At the r2SCAN+rVV10 level, C5H5CuN6O (P21/c, #14) shows a shear modulus of 7.2 GPa, a Young modulus of 19.6 GPa, a Poisson's ratio of 0.37, a density of 2.11 g/cm3, a bulk modulus of 17.8 GPa and a universal anisotropy index A^U of 9.2. At the DFT-HSE06 level, Mg migration by the vacancy mechanism in HfO2 (monoclinic, on Hf's site, paired with a vacancy of Hf, charge -6) (remark: The guest and the vacancy have formal charges of one sign, so they may repel, and be kept together only by the definition; this method missed its lab check) shows an energy barrier to migration along [0 0 1] of 2.13 eV. At the DFT-r2SCAN level, Sr3PBr3 (Pm-3m) (remark: without LO-TO splitting) shows a highest Γ-point phonon frequency of 194 cm-1. According to DFT-r2SCAN, IrVO5 (C2/c, #15) has a K/μ of 1.41, a v_l of 4.67 km/s, a shear-wave speed c_s of 2.82 km/s, a mean acoustic wave velocity of 3.12 km/s, a Debye temperature T_D of 394 K and a κ_L,min of 1.0 W/mK. According to DFT-r2SCAN, Sc2MgPt9 (P4/mmm) has an interband contribution to ε_2 at 3 eV of 17 and an interband contribution to ε_2 at 5 eV of 8.3. At the r2SCAN+D3(BJ) level, vulcanite CuTe (Pmmn) (+3% biaxial strain in the (001) plane) shows a lattice constant a of 3.301 Å, a b-axis lattice constant of 4.093 Å, a cell length c of 6.815 Å, a density of 6.894 g/cm3, an average distance from each atom to its closest neighbor of 2.600 Å and a minimum first-shell coordination distance d_min of Te of 2.600 Å. In the lab, CuTe (Pmmn) shows a = 3.149, b = 4.086, c = 6.946 Å (on the paper's own axes). In the lab, unstrained CuTe (orthorhombic, Pmmn) shows a density of 7.09 g/cm³ (298 K). At the DFT-HSE06 level, a Li_Zn-V_Ga pair in InGaZnO4 (P2/m, #10) (chemically ordered alloy) (remark: Li_Zn–v_Ga(-4) can rearrange into a lower defect; Li_Zn–v_Ga(-4) may not be converged; Li_Zn–v_Ga can rearrange into a lower defect; shallow levels aren't counted) shows a minimum stable charge of -4 e. At the r2SCAN+rVV10 level, amorphous Si68Zn32 oxide (remark: a learned potential made the glass) shows a k_min(300 K) in the Cahill-Pohl model of 0.93 W/mK, a high-temperature amorphous limit of thermal conductivity (Cahill–Pohl) of 1.0 W/mK, a longitudinal elastic wave speed of 4.90 km/s and a shear-wave velocity V_S of 2.93 km/s. At the r2SCAN+U level, VP4O12 (P21, #4) shows an electron m* at 3° relative to the a axis of 11 m_0. At the DFT-r2SCAN level, YCo2Sb2 (P4/nmm, #129) shows a Bader partial charge averaged over Y sites of 1.72 e, a Bader partial charge averaged over Co sites of -0.47 e and a Bader partial charge averaged over Sb sites of -0.39 e. According to r2SCAN+rVV10 with HSE06 band edges, a hexagonal perovskite Ba5Nb4O15(0001)/orthorhombic Li2PdO2(011) heterostructure has a valence-band offset (Ba5Nb4O15 minus Li2PdO2) of -2.31 eV and a conduction-band offset (Ba5Nb4O15 minus Li2PdO2) of -1.45 eV. According to DFT-r2SCAN, Sr2Pt3AgGa4 (P-4m2, #115) has a shortest Pt–Ga bond length of 2.51 Å, a shortest Ag–Ga bond length of 2.58 Å and a shortest Sr–Ga bond length of 3.37 Å. According to DFT-r2SCAN, a GdAlO3(11-20) slab (R-3c, #167) (terminated by 2 O, with O beneath) has a site-projected magnetic moment of the outermost Gd atoms of 6.84 μB. At the DFT-r2SCAN level, BaCuN (C2/c, #15) shows a Bader partial charge averaged over Ba sites of 1.34 e, a Bader partial charge averaged over Cu sites of 0.20 e and a Bader partial charge averaged over N sites of -1.55 e. According to DFT-r2SCAN, Ba3PuRe2N8 (P-3m1, #164) has an ab-plane effective electron mass of 9.5 m_0 and an electron effective mass along the c axis of 6.2 m_0. At the DFT-r2SCAN level, the V_Ta (q = 0) defect in Ba2GaTaO6 (Fm-3m, #225) (tantalum chemical potential at its upper limit) shows a formation energy before geometry optimization of 19.28 eV and a ΔM_net of 1 μB. According to DFT-r2SCAN, BaLaZn4 (P6/mmm, #191) has a shear modulus of 8.5 GPa, a Young modulus of 23.8 GPa, a Poisson's ratio of 0.40, a density of 5.86 g/cm3, a bulk modulus of 38.8 GPa and a universal anisotropy index A^U of 3.0. At the r2SCAN+U level, CuMn2O6 (P-31m, #162) shows a volume-normalised absorption cross-section of a small spherical particle in water over 400–700 nm of 13 μm²/μm³ and a volume-normalised absorption cross-section of a small spherical particle in water over 700–1350 nm of 6.4 μm²/μm³. According to SCAN, CaBiSbO6 (P312, #149) has a directional harmonic mean hole mass ⟨1/m_h*⟩⁻¹ of 3.461 m_0 and a mixing enthalpy with respect to P-31m CaBi2O6 and P-31m CaSb2O6 of 6.047 meV per atom. According to DFT-r2SCAN, Ni6In2N (Fm-3m, #225) (remark: metallic, and in good metals electrons carry most of the heat) has a Wiedemann–Franz estimate of κ_e at T = 300 K of 53 W/mK, a K/μ of 3.16, a v_l of 5.20 km/s, a shear-wave speed c_s of 2.45 km/s, a mean acoustic wave velocity of 2.76 km/s, a Debye temperature T_D of 361 K and a κ_L,min of 1.1 W/mK. According to r2SCAN+rVV10, MnTa2O6 (C2/m, #12) has an E_f of -2.87 eV/atom. According to DFT-r2SCAN, Cu5Ga2Al (I4/mmm, #139) has an atomic volume of 12.6 Å^3/atom. According to DFT-r2SCAN, Sc2Hf2C3 (C2/m) has a maximum ρλ over the transport axes of 40.9 ×10⁻¹⁶ Ω m². At the DFT-r2SCAN level, CrAs2F (C2, #5) shows a cohesive energy of 3.46 eV/atom and a density of 5.01 g/cm3.